DFT results

We ran r²SCAN+D4 on InAl3P3As (Pmm2) (at 4.5 GPa) (remark: without LO-TO splitting) and found that its highest phonon wavenumber at q = 0 (without LO–TO splitting) is 475 cm⁻¹. We ran PBEsol on AuAgSr₂O₄ (C2/m, #12) (remark: without LO-TO splitting) and found that its highest phonon wavenumber at q = 0 (without LO–TO splitting) is 554 cm⁻¹. When Zr₂HfSiC₄ (P3m1, #156) is calculated with PBEsol (remark: without LO-TO splitting), the highest phonon wavenumber at q = 0 (without LO–TO splitting) is 750 cm⁻¹. We ran PET-MAD-S 1.6 (machine-learned potential) on BiCa₂Sb₂ (Immm, #71) (biaxial ε∥ = +1.2%, (100) plane) (remark: without LO-TO splitting) and found that its highest phonon wavenumber at q = 0 (without LO–TO splitting) is 171 cm⁻¹. We ran r2SCAN on ThNaKF₆ (P3̄, #147) (remark: without LO-TO splitting) and found that its highest phonon wavenumber at q = 0 (without LO–TO splitting) is 480 cm⁻¹. When OsSb2 (Pnnm) is calculated with r2SCAN (remark: without LO-TO splitting), the highest phonon wavenumber at q = 0 (without LO–TO splitting) is 233 cm⁻¹. When Ti4MoPd (P4/mmm) is calculated with EAM (force field) (remark: without LO-TO splitting), the highest phonon wavenumber at q = 0 (without LO–TO splitting) is 262 cm⁻¹. We ran PET-OMat-S (machine-learned potential) on Bi₄Nb₄Cd₃Mg (Amm2, #38) (remark: without LO-TO splitting) and found that its highest phonon wavenumber at q = 0 (without LO–TO splitting) is 223 cm⁻¹. When GaInZnO₄ (Cmcm, #63) is calculated with r2SCAN (remark: without LO-TO splitting), the highest phonon wavenumber at q = 0 (without LO–TO splitting) is 722 cm⁻¹. We ran r²SCAN+D3(BJ) on 2H-TaS2 (P63/mmc) (+1.5% biaxial strain in the (0001) plane) (remark: without LO-TO splitting) and found that its highest phonon wavenumber at q = 0 (without LO–TO splitting) is 403 cm⁻¹. Experimentally, unstrained TaS2 (2H, P63/mmc) has a highest zone-centre phonon of 400 cm⁻¹ (Raman spectroscopy). When Ge3Si7 (R3m) is calculated with HSE06 (remark: without LO-TO splitting), the highest phonon wavenumber at q = 0 (without LO–TO splitting) is 509 cm⁻¹. As measured, Ge3Si7 (alloy, Fd-3m) has a highest zone-centre phonon of 499 cm⁻¹ (film, Raman). We ran SOGGA on TiAl3-type InPd₃ (biaxial ε∥ = +2%, (110) plane) (remark: without LO-TO splitting) and found that its highest phonon wavenumber at q = 0 (without LO–TO splitting) is 202 cm⁻¹. When ZrGe₂O₆ (P3̄1m, #162) is calculated with r2SCAN (remark: without LO-TO splitting), the highest phonon wavenumber at q = 0 (without LO–TO splitting) is 767 cm⁻¹. When Ni3V2O8 (Cmce) is calculated with PBEsol+U (remark: without LO-TO splitting), the highest phonon wavenumber at q = 0 (without LO–TO splitting) is 885 cm⁻¹. Experiment gives Ni3V2O8 (Cmce) a highest zone-centre phonon of 885 cm⁻¹ (orthorhombic Kagome-staircase, powder, 300 K, FTIR transmission). We ran SevenNet-0 (machine-learned potential) on ZrCuNaO₃ (Cmcm, #63) (remark: without LO-TO splitting) and found that its highest phonon wavenumber at q = 0 (without LO–TO splitting) is 703 cm⁻¹. We ran PBEsol on HgCaI₂ (R3̄m, #166) (remark: without LO-TO splitting) and found that its highest phonon wavenumber at q = 0 (without LO–TO splitting) is 214 cm⁻¹.